Task: give the experimental result for NaGeAu3 (Pa-3, 40 atoms per cell, diffraction).
Answer: volume of the conventional unit cell 734.1 Å³

Q: What volume of the conventional unit cell has been measured for U2N3 (Sc2O3 type, Ia-3, Z = 16)?
A: 1215 Å³.

Q: What volume of the conventional unit cell has been measured for YZnAsO (P4/nmm, 8 atoms per cell, single crystal, single-crystal X-ray diffraction)?
A: 137.4 Å³.

Q: What volume of the conventional unit cell has been measured for Ga17Rh10 (P-4c2, 108 atoms per cell, diffraction)?
A: 1604 Å³.

Q: What volume of the conventional unit cell has been measured for GdPtMg (P-62m, Z = 3, Guinier powder X-ray diffraction)?
A: 192.3 Å³.

Q: What volume of the conventional unit cell has been measured for TlI (CsCl type, Pm-3m, 2 atoms per cell, 298 K)?
A: 74.09 Å³.

Q: What volume of the conventional unit cell has been measured for Ba(AgGe)2 (I4/mmm, 10 atoms per cell, diffraction)?
A: 224.2 Å³.

Q: What volume of the conventional unit cell has been measured for AgBF4 (Pnma, Z = 4, diffraction)?
A: 290.1 Å³.

Task: give the experimental result for CaCuSi4O10 (cuprorivaite, P4/ncc, 64 atoms per cell, synthetic).
Answer: volume of the conventional unit cell 805.7 Å³

Q: What volume of the conventional unit cell has been measured for InN (hexagonal, P63mc, 4 atoms per cell)?
A: 61.91 Å³.

Task: give the experimental result for Pr2Co3Ge5 (Ibam, 40 atoms per cell, single crystal, 295 K, single-crystal X-ray diffraction).
Answer: volume of the conventional unit cell 685.8 Å³

Task: give the experimental result for SmPdP (Ni2In type, P63/mmc, 6 atoms per cell).
Answer: volume of the conventional unit cell 115.6 Å³

Q: What volume of the conventional unit cell has been measured for ZnH6C5NO5 (P21/c, Z = 4, 293 K, diffraction)?
A: 736.1 Å³.

Task: give the experimental result for LiOsO3 (R3c, hexagonal axes, 30 atoms per cell, 10 K, neutron powder diffraction).
Answer: volume of the conventional unit cell 291.9 Å³

Task: give the experimental result for CeVSb3 (Pbcm, 20 atoms per cell).
Answer: volume of the conventional unit cell 496 Å³

Task: give the experimental result for KZr2P3O12 (R-3c, hexagonal axes, 108 atoms per cell, diffraction).
Answer: volume of the conventional unit cell 1570 Å³

Task: give the experimental result for TiFe (CsCl type, Pm-3m, Z = 1).
Answer: volume of the conventional unit cell 26.33 Å³

Task: give the experimental result for K2NiH8C2O10 (P21/c, Z = 2, 293 K, diffraction).
Answer: volume of the conventional unit cell 467.6 Å³

Q: What volume of the conventional unit cell has been measured for AgBi(PSe3)2 (R-3, hexagonal axes, 60 atoms per cell, single crystal, 298 K, single-crystal X-ray diffraction)?
A: 1518 Å³.

Q: What volume of the conventional unit cell has been measured for YMnO3 (hexagonal, P63cm, 30 atoms per cell, polycrystal, 298 K, X-ray diffraction)?
A: 371.3 Å³.

Task: give the experimental result for PdBiTe (michenerite, P213, Z = 4).
Answer: volume of the conventional unit cell 293.5 Å³

Q: What volume of the conventional unit cell has been measured for EuB6 (CaB6 type, Pm-3m, 7 atoms per cell, single crystal, X-ray diffraction)?
A: 73.4 Å³.

Q: What volume of the conventional unit cell has been measured for Cr2Al (MoSi2 type, I4/mmm, Z = 2)?
A: 77.78 Å³.

Task: give the experimental result for MgZn2 (β'2, hexagonal, P63/mmc, 12 atoms per cell, precipitate in Mg alloy).
Answer: volume of the conventional unit cell 201.4 Å³